Calculated properties

AlGaO$_{3}$ (R32) | DFT (r2SCAN) | r2SCAN band gap at 300 K 4.18 eV; vs measured: AlGaO3 (alloy, R-3c): band gap 6.45 eV (film, XPS energy-loss onset)
monoclinic Cu$_{2}$S$_{3}$Si (Cc) | DFT (r2SCAN) | r2SCAN band gap at 300 K 1.37 eV; vs measured: band gap 2.56 eV (powder)